Indium
First ionization potential: 5.79 eV

Tin
First ionization potential: 7.34 eV

Antimony
First ionization potential: 8.61 eV

Tellurium
First ionization potential: 9.01 eV

Iodine
First ionization potential: 10.45 eV

Xenon
First ionization potential: 12.13 eV